Reported measurements

formula, source, conventional cell volume
"Nd3BWO9 (hexagonal distorted kagome, P63, Z = 2, 300 K, powder XRD)", measured, "360.5 Å³, or 12.88 Å³ per atom"
"C6H11N2O5 (P-1, Z = 2, 200 K, diffraction)", measured, "425.1 Å³, or 8.86 Å³ per atom"
"InP2H9N2O8 (Fdd2, 176 atoms per cell, 295 K, diffraction)", measured, "1561 Å³, or 8.87 Å³ per atom"
"CdH3C4S2N3 (Pbca, Z = 8, 200 K, diffraction)", measured, "1680 Å³, or 16.16 Å³ per atom"